Simulation summary

HgSe₄Zn₃ [Pmn2₁, #31] by DFT-HSE06 => high-frequency dielectric constant 6.63, optical refractive index 2.58, birefringence 0.039, sub-bandgap reflectance 0.194, electronic polarisability 29.8 Å³ per formula unit
Al₃CuSe₅ [P1, #1] by DFT-r2SCAN => high-frequency dielectric constant 6.11, phonon contribution to the static permittivity 2.29, optical refractive index 2.47, birefringence 0.028, sub-bandgap reflectance 0.180, electronic polarisability 31.7 Å³ per formula unit
Cs₂H₄Hg₂Pd [I4/mmm, #139] by r2SCAN shifted to the HSE06 gap => high-frequency dielectric constant 13.7, long-wavelength refractive-index anisotropy 3.431, optical birefringence at 589 nm 1.107, direct optical absorption onset E_onset at 1 μm⁻¹ 0.86 eV, calculated offset of the absorption onset above the band gap 0.06 eV
bismuth copper oxyselenide (BiCuOSe) [P4/nmm, #129] by DFT-r2SCAN => high-frequency dielectric constant 12.9, phonon contribution to the static permittivity 90.8, optical refractive index 3.60, birefringence 0.260, sub-bandgap reflectance 0.319, electronic polarisability 13.2 Å³ per formula unit
C₁₂H₂₀ [P1̄, #2] by DFT-HSE06 => high-frequency dielectric constant 2.67, optical refractive index 1.63, birefringence 0.141, sub-bandgap reflectance 0.058, electronic polarisability 19.5 Å³ per formula unit
CaF₆InMo [P3̄1c, #163] by r2SCAN+U and HSE06 => high-frequency dielectric constant 2.45, phonon contribution to the static permittivity 7.68, optical refractive index 1.57, birefringence 0.020, sub-bandgap reflectance 0.049, electronic polarisability 13.0 Å³ per formula unit
Al₂O₁₂P₃Rb₃ [Cmc2₁, #36] by DFT-r2SCAN => high-frequency dielectric constant 2.25, phonon contribution to the static permittivity 3.28, optical refractive index 1.50, birefringence 0.014, sub-bandgap reflectance 0.040, electronic polarisability 22.9 Å³ per formula unit
rhombohedral lead metaniobate [R3m, #160] by r2SCANh => high-frequency dielectric constant 5.19, frequency of the lowest-lying optic mode at the zone centre -21 cm^-1, maximum zone-center phonon frequency with LO-TO splitting 937 cm^-1
aluminium telluride (Al₂Te₃) [Cc, #9] by DFT-HSE06 => high-frequency dielectric constant 7.15, optical refractive index 2.67, birefringence 0.049, sub-bandgap reflectance 0.208, electronic polarisability 25.4 Å³ per formula unit
SSe₃Zn₄ [R3m, #160] by DFT-HSE06 => high-frequency dielectric constant 5.82, optical refractive index 2.41, birefringence 0.006, sub-bandgap reflectance 0.171, electronic polarisability 25.8 Å³ per formula unit
Ca₅MnO₆ [C2/m, #12] by r2SCAN+U and HSE06 => high-frequency dielectric constant 3.51, phonon contribution to the static permittivity 13.9, optical refractive index 1.87, birefringence 0.008, sub-bandgap reflectance 0.092, electronic polarisability 17.3 Å³ per formula unit
tin(IV) sulfide (SnS₂) [R3̄m, #166] by DFT-HSE06 => high-frequency dielectric constant 6.20, optical refractive index 2.49, birefringence 0.542, sub-bandgap reflectance 0.182, electronic polarisability 10.6 Å³ per formula unit; vs experiment: SnS2 (CdI2 type, P-3m1): size of the birefringence = 0.69 (single crystal, at 690 nm); SnS2 (P-3m1): electronic permittivity = 5.7 (along c), refractive index = 2.16 (at 589 nm, least principal value)
KO₁₂PS₂Sb₂ [P1̄, #2] by DFT-HSE06 => high-frequency dielectric constant 2.93, optical refractive index 1.71, birefringence 0.119, sub-bandgap reflectance 0.069, electronic polarisability 24.0 Å³ per formula unit
tetragonal double perovskite Sr2CdWO6 [I4/m] by DFT-HSE06 => high-frequency dielectric constant 4.09, optical refractive index 2.02, birefringence 0.013, sub-bandgap reflectance 0.114, electronic polarisability 16.5 Å³ per formula unit
CaCr₂Cu₃O₁₂Sb₂ [Pn3̄, #201] by r2SCAN+U and HSE06 => high-frequency dielectric constant 4.60, phonon contribution to the static permittivity 8.29, optical refractive index 2.14, birefringence 0.000, sub-bandgap reflectance 0.133, electronic polarisability 27.0 Å³ per formula unit
clinopyroxene Ge₂MnNaO₆ by r2SCAN+U and HSE06 => high-frequency dielectric constant 3.54, phonon contribution to the static permittivity 5.50, optical refractive index 1.88, birefringence 0.132, sub-bandgap reflectance 0.093, electronic polarisability 12.7 Å³ per formula unit
AgZnF3 [Pm-3m] by DFT-r2SCAN => high-frequency dielectric constant 2.85, optical refractive index 1.69, birefringence 0.000, sub-bandgap reflectance 0.066, electronic polarisability 5.76 Å³ per formula unit, maximum polar LO phonon wavenumber 528 cm^-1
erbium(III) chloride (ErCl₃) [C2/m, #12] by DFT-HSE06 => high-frequency dielectric constant 2.79, optical refractive index 1.67, birefringence 0.075, sub-bandgap reflectance 0.063, electronic polarisability 10.3 Å³ per formula unit
NbO(PO4) [P4/n] by DFT-HSE06 => high-frequency dielectric constant 3.60, optical refractive index 1.90, birefringence 0.008, sub-bandgap reflectance 0.096, electronic polarisability 9.37 Å³ per formula unit
LiGdP4O12 [C2/c] by DFT-HSE06 => high-frequency dielectric constant 2.56, optical refractive index 1.60, birefringence 0.016, sub-bandgap reflectance 0.053, electronic polarisability 18.3 Å³ per formula unit
CaPS₄ [P1̄, #2] by DFT-HSE06 => high-frequency dielectric constant 4.18, optical refractive index 2.04, birefringence 0.196, sub-bandgap reflectance 0.118, electronic polarisability 18.4 Å³ per formula unit
sodium calcium pyrophosphate (Na₂CaP₂O₇) [P1̄, #2] by DFT-HSE06 => high-frequency dielectric constant 2.34, optical refractive index 1.53, birefringence 0.021, sub-bandgap reflectance 0.044, electronic polarisability 11.6 Å³ per formula unit
wurtzite zinc(II) oxide by DFT-r2SCAN => high-frequency dielectric constant 4.37, phonon contribution to the static permittivity 4.74, optical refractive index 2.09, birefringence 0.014, sub-bandgap reflectance 0.125, electronic polarisability 2.98 Å³ per formula unit; vs experiment: electronic permittivity = 3.75 (wurtzite), refractive index = 2.01 (approximate), size of the birefringence = 0.016 (zincite, at 589 nm, natural crystal, 99.63% ZnO)
matlockite (PbClF) [P4/nmm] by DFT-HSE06 => high-frequency dielectric constant 4.14, optical refractive index 2.03, birefringence 0.127, sub-bandgap reflectance 0.116, electronic polarisability 7.48 Å³ per formula unit; vs experiment: refractive index = 2.15 (single crystal, at 420 nm)
Fe₂S₃Tl [P2₁/m, #11] by r2SCAN and HSE06 => high-frequency dielectric constant 6.95, phonon contribution to the static permittivity 12.8, optical refractive index 2.64, birefringence 0.534, sub-bandgap reflectance 0.203, electronic polarisability 22.0 Å³ per formula unit
GeNiO₃ [R3̄, #148] by HSE06, on the structure from r2SCAN+U => high-frequency dielectric constant 4.06
AgO₈S₂Se [C2/m, #12] by DFT-HSE06 => high-frequency dielectric constant 3.56, optical refractive index 1.89, birefringence 0.240, sub-bandgap reflectance 0.094, electronic polarisability 17.7 Å³ per formula unit
NiFeSe4 [P21/c] by DFT-HSE06 => high-frequency dielectric constant 11.6, optical refractive index 3.41, birefringence 0.015, sub-bandgap reflectance 0.299, electronic polarisability 19.2 Å³ per formula unit
BaCoO₅Sm₂ [Immm, #71] by r2SCAN+U and HSE06 (remark: has imaginary modes) => high-frequency dielectric constant 4.20, optical refractive index 2.05, birefringence 0.025, sub-bandgap reflectance 0.118, electronic polarisability 16.1 Å³ per formula unit, maximum polar LO phonon wavenumber 781 cm^-1
Cu₃Mo₂O₁₀ [P2₁/c, #14] by r2SCAN and HSE06 => high-frequency dielectric constant 6.99, phonon contribution to the static permittivity 10.6, optical refractive index 2.64, birefringence 0.686, sub-bandgap reflectance 0.204, electronic polarisability 32.9 Å³ per formula unit
AuCaO₂ [C2/m, #12] by DFT-r2SCAN => high-frequency dielectric constant 6.91, phonon contribution to the static permittivity 9.20, optical refractive index 2.63, birefringence 0.722, sub-bandgap reflectance 0.201, electronic polarisability 8.90 Å³ per formula unit
Cl₃K₂N₃O₆Pt [P2₁/m, #11] by DFT-r2SCAN => high-frequency dielectric constant 2.98, optical refractive index 1.73, birefringence 0.079, sub-bandgap reflectance 0.071, electronic polarisability 25.5 Å³ per formula unit, maximum polar LO phonon wavenumber 1595 cm^-1; vs experiment: Cl3K2N3O6Pt (phase not stated): refractive index = 1.761 (single crystal, middle principal value, isomer with one NO2-Cl trans pair)